Computed values

crystal	space group	system	theory	electronic specific heat coefficient [mJ/(mol K²)]	observed
hexagonal FeS	P6₃/mmc	on the lattice of VS	PBEsol+DMFT	84.64	FeS (P4/nmm): Sommerfeld coefficient 5.1 mJ/(mol K²) (at a low temperature, from the heat capacity, on a single crystal)
cubic GaRh₂Mg	Fm3̄m	-	PBEsol+DMFT	3.016	-
cubic IrRuGa₂	Fm3̄m	-	PBEsol+DMFT	2.680	-
HfMo2VN4	Cm	-	PBEsol+DMFT	5.816	-
monoclinic In₂Co₂Pd₃	C2/m	-1.5% biaxial strain in the (100) plane	PBEsol+DMFT	82.74	-
rhombohedral Mo₂VP₃	R32	-	PBEsol+DMFT	10.596	-
rhombohedral Nb₂Ta₃TiN₆	R32	-	PBEsol+DMFT	9.72	-
tetragonal PdNbTiHf	P4mm	-	PBEsol+DMFT	9.544	-